Simulation summary

With r²SCAN+U, we obtain for rhombohedral Ba2CoB6O12 [R-3] (remark: without LO-TO splitting) a highest zone-center phonon frequency of 1541 cm⁻¹.
With r²SCAN+U, we obtain for α-NaMnO2 (remark: without LO-TO splitting) a highest zone-center phonon frequency of 597 cm⁻¹.
Calculations on tetragonal CrPt4Zn [P4/mmm] with HSE06 hybrid DFT (remark: not the ground state; doubtful; without LO-TO splitting) yield a highest zone-center phonon frequency of 281 cm⁻¹.
With r2SCAN meta-GGA, we obtain for MgWO4 [P2/c] (remark: without LO-TO splitting) a highest zone-center phonon frequency of 919 cm⁻¹. When it is measured, the highest zone-centre phonon is 916.8 cm⁻¹ (wolframite, single crystal, Raman scattering).
Calculations on trigonal Li5Cd4 [P-3m1] with MACE-MPA-0 (machine-learned potential) (remark: without LO-TO splitting) yield a highest zone-center phonon frequency of 320 cm⁻¹.
Calculations on hexagonal YVO3 [P63cm] with r²SCAN+U (remark: without LO-TO splitting) yield a highest zone-center phonon frequency of 756 cm⁻¹.
With r²SCAN+rVV10, we obtain for triclinic AgIn3Se5 [P1] (remark: without LO-TO splitting) a highest zone-center phonon frequency of 230 cm⁻¹.
With r2SCAN meta-GGA, we obtain for Cd3STe2 [Cmc21] (remark: without LO-TO splitting) a highest zone-center phonon frequency of 265 cm⁻¹.
With PET-OMat-S (machine-learned potential), we obtain for tetragonal MnAg9Au2 [P4/mmm] (remark: without LO-TO splitting) a highest zone-center phonon frequency of 165 cm⁻¹.
Calculations on monoclinic Cd2HgSeTe2 [Cm] with Stillinger-Weber (force field) (remark: without LO-TO splitting) yield a highest zone-center phonon frequency of 233 cm⁻¹.
With rVV10, we obtain for InGa7Se6S2 [P3m1] (remark: without LO-TO splitting) a highest zone-center phonon frequency of 303 cm⁻¹.
Calculations on cubic Mg6FeO8 [Fm-3m] with r²SCAN+U (remark: without LO-TO splitting) yield a highest zone-center phonon frequency of 603 cm⁻¹.
Calculations on CuPt-ordered In0.5Al0.5P [R3m] (at 6 GPa) with r2SCAN meta-GGA (remark: without LO-TO splitting) yield a highest zone-center phonon frequency of 460 cm⁻¹.
Calculations on tetragonal Ti4TaCo3 [P4/mmm] (+0.8% uniaxial strain along [110]) with PET-OMat-S (machine-learned potential) (remark: without LO-TO splitting) yield a highest zone-center phonon frequency of 302 cm⁻¹.
With MACE-MPA-0 (machine-learned potential), we obtain for quaternary Heusler CrFeCoGe [F-43m] (remark: without LO-TO splitting) a highest zone-center phonon frequency of 221 cm⁻¹.
Calculations on ZrTi2GeO8 [I-4] (on the lattice of Hf2ZrGeO8) with r2SCAN meta-GGA (remark: without LO-TO splitting) yield a highest zone-center phonon frequency of 713 cm⁻¹.
With r2SCAN meta-GGA, we obtain for monoclinic Rb2HfBr4I2 [C2/m] (+2.4% uniaxial strain along [010]) (remark: without LO-TO splitting) a highest zone-center phonon frequency of 194 cm⁻¹.
Calculations on rhombohedral ordered Ta0.6Nb0.4 [R-3m] (on the lattice of Ta3Mo2) with HSE06 hybrid DFT (remark: without LO-TO splitting) yield a highest zone-center phonon frequency of 204 cm⁻¹.
Calculations on rhombohedral BaIr2Cu [R3m] (-2.4% biaxial strain in the (0001) plane) with PET-OMat-S (machine-learned potential) (remark: without LO-TO splitting) yield a highest zone-center phonon frequency of 230 cm⁻¹.
Calculations on tetragonal BaAuSi3 [I4mm] with SevenNet-0 (machine-learned potential) (remark: without LO-TO splitting) yield a highest zone-center phonon frequency of 287 cm⁻¹.
With DFT (PBEsol), we obtain for trigonal ordered In0.75Al0.25As0.5Sb0.5 [P3m1] (remark: without LO-TO splitting) a highest zone-center phonon frequency of 327 cm⁻¹.
Calculations on D022 VAl3 [I4/mmm] with vdW-DF-cx (remark: without LO-TO splitting) yield a highest zone-center phonon frequency of 395 cm⁻¹.
With DFT (PBEsol), we obtain for tetragonal CaRu2P2 [I4/mmm] (on the lattice of YbRu2P2) (remark: without LO-TO splitting) a highest zone-center phonon frequency of 419 cm⁻¹.
With HSE06 hybrid DFT, we obtain for In3GaSbAs3 [Amm2] (remark: without LO-TO splitting) a highest zone-center phonon frequency of 235 cm⁻¹.